DFT results

r2SCAN gives La2Pd3Ga4Sn in P-4m2 a DOS(EF) (with SOC) of 0.52 per eV per atom. HSE06 predicts that Na3Sr(BO3)2 in P-3m1, #164 has a computed Eg of 0.00 eV. r2SCAN+D4 predicts that ZrAsTe in P4/nmm, #129 has a total magnetic moment per atom of 0.00 μB per atom. r2SCAN predicts that Pd3Ag in Pmm2, #25 has a bulk resistivity times mean free path along the axis where the product is largest of 13.2 ×10⁻¹⁶ Ω m² and a transport spin polarisation of 7 %. r2SCAN gives Ac2UAs2N2 in C2/m a number of 5f electrons per uranium atom in filled states of 2.8, a VBM-referenced center of mass of the occupied U 5f partial DOS of -1.73 eV, a number of 4s electrons per arsenic atom in filled states of 1.5, a VBM-referenced center of mass of the occupied As 4s partial DOS of -9.37 eV, a number of 4p electrons per arsenic atom in filled states of 3.6 and a VBM-referenced center of mass of the occupied As 4p partial DOS of -1.30 eV. r2SCAN predicts that Nb6CoAl in Pm-3, #200 has a compression modulus of 177 GPa. full matrix elements in PBEsol, on HSE06's bands predicts that AgCd2AlTe4 in I-4, #82 (carriers: electrons) has a mobility of electrons from a full-matrix-element calculation of 1200 cm² V⁻¹ s⁻¹. r2SCAN+rVV10 shifted to the HSE06 gap gives iodosyl sulfate in C2/c, #15 a refractive index approximately perpendicular to (001) at a wavelength of 589 nm of 1.89, a refractive index nb at 589 nm of 2.44 and a refractive index n at 4° from [100] (λ = 589 nm) of 2.49. r2SCAN+U gives ZnNi9O10 in P-1, #2 (at a temperature of 300 K) a median mean free path of heat-carrying phonons of 94 nm, a thermal-conductivity-weighted median phonon group velocity of 3.6 km s⁻¹ and a median τph (heat carriers) of 21 ps. HSE06 predicts that an Al_Si-C_Si pair in silicon (remark: shallow levels aren't counted) has a charge state stable across the entire band gap of -1 e. HSE06 gives NiAgAl in Cmcm, #63 (constrained to the NiCuAl lattice) a minimum optical phonon frequency ω_min at the Γ point (imaginary modes negative) of 54.34 cm-1. r2SCAN gives Ti2VSi6 in C222 an absolute value of eQV_zz/h at the vanadium nucleus of 1.83 MHz and a max. NQR freq. (V) of 0.388 MHz. HSE06 gives Y6C3SeS2 in C2/m, #12 a computed Eg of 0.41 eV. r2SCAN+U gives the (112) facet of Ba3CrO5 in I4/mcm, #140 (top layer a half layer of Ba, then O, from the bulk band edges) a surface electron affinity χ of 0.09 eV. r2SCAN+U predicts that Fe2Mo3O12 in Pbcn has a volumetric mass density of 3.49 g/cm3. r2SCAN predicts that Co5NiGa6 in Cmmm has a bulk resistivity times mean free path along the axis where the product is largest of 35.4 ×10⁻¹⁶ Ω m² and a transport spin polarisation of 11 %. r2SCAN+U+rVV10 gives Mg3CoBr8 in R-3m, #166 a volume of 26.1 A^3/atom. r2SCAN+SOC predicts that SrFeRhGe2 in I-4m2, #119 has a magneto-crystalline anisotropy energy density K_MCA of -0.53 MJ/m³ and a MAE of -0.31 meV per magnetic atom. HSE06 predicts that the point defect Vac_Si in BaGa2Si2O8 in C2/c, #15 (at (0.08, 0.36, 0.52), Wyckoff 8f) has a charge-state transition level (2+/+) referenced to the VBM of 1.60 eV, a charge-state transition level (2+/+) under the CBM of 4.40 eV, a charge-state transition level (+/0) referenced to the VBM of 2.34 eV, a donor ionization energy (+/0) of 3.66 eV, a charge-state transition level (0/2-) referenced to the VBM of 3.19 eV and a charge-state transition level (0/2-) under the CBM of 2.80 eV. r2SCAN gives Rb2PtH6 in Fm-3m a B/G ratio of 2.11, a longitudinal speed of sound of 2.56 km s⁻¹, a S-wave velocity VS of 1.38 km s⁻¹, a Debye velocity of 1.54 km s⁻¹, a θD of 178 K and a minimum lattice thermal conductivity of 0.45 W m-1 K-1. r2SCAN gives CaRh2Bi2 in P21/m an interband contribution to ε2 at 3 eV of 8.3 and an interband contribution to ε2 at 5 eV of 7.8. r2SCAN predicts that Fe3Ni in P2/m has an optical absorption per unit volume of a small spherical particle in water between 400 and 700 nm of 16 μm²/μm³ and an optical absorption per unit volume of a small spherical particle in water between 700 and 1350 nm of 5.1 μm²/μm³. PBEsol predicts that MgLu3O in Pm-3m, #221 (remark: doubtful) has an electronic density of states near the Fermi level (within about 0.2 eV) of 0.456 states/eV per atom. r2SCAN+rVV10 gives Ba4In8Ge15 in R3 a volumetric mass density of 5.99 g/cm3, a decomposition energy (negative if stable) of -17 meV per atom and a crystal binding energy relative to isolated atoms of 3.72 eV/atom. r2SCAN predicts that AgF in P63/mcm has an average Bader charge of Ag of 0.71 e and an average Bader charge of F of -0.71 e. r2SCAN gives Rb2PtCl2F4 in I4/mmm, #139 a m*_DOS (electrons) of 1.3 mₑ, an effective DOS Nc (T = 300 K) of 3.6e+19 cm⁻³, a CB1–CB2 separation of 0.97 eV, a hole eff. mass of 3.1 mₑ, a DOS effective mass m*_DOS (holes) of 5.5 mₑ and a valence band effective density of states Nv at 300 K of 3.2e+20 cm⁻³. r2SCAN predicts that Ca2PdZn3Ge4 in P-4m2, #115 has an interband contribution to ε2 at 3 eV of 16 and an interband contribution to ε2 at 5 eV of 7.8. HSE06 gives Sr2NiTeO6 in Fm-3m, #225 a computed Eg of 3.59 eV. In experiments on Sr2NiTeO6 (C2/m), the band gap is 3.71 eV (powder, 298 K, diffuse reflectance). r2SCAN with independent particles and G0W0's gap, where absorption reaches 1 per μm gives KZrSnF7 in Pmna, #53 (gap: G0W0, wavelength: 589, thickness: 500) (remark: by direct transitions alone, 0.23 eV above the indirect gap) an E(α = 1 μm⁻¹) of 7.58 eV. r2SCAN predicts that Ag2AuGa in P4/mmm, #123 has an elastic constant C11 of 124 GPa, an elastic constant C12 of 118 GPa, an elastic constant C13 of 90.1 GPa, an elastic constant C33 of 129 GPa, an elastic constant C44 of 27.9 GPa and an elastic constant C66 of 43.3 GPa. rev-vdW-DF2 gives Zn substituting for Ga in Sr5Ga2Bi in Fmmm (1 in 8) (remark: doubtful: it includes the strain energy of another functional's geometry) a substitution energy E_sub of 0.54 eV. r2SCAN gives YMn2B6 in Immm, #71 an E_f of -0.57 eV/atom.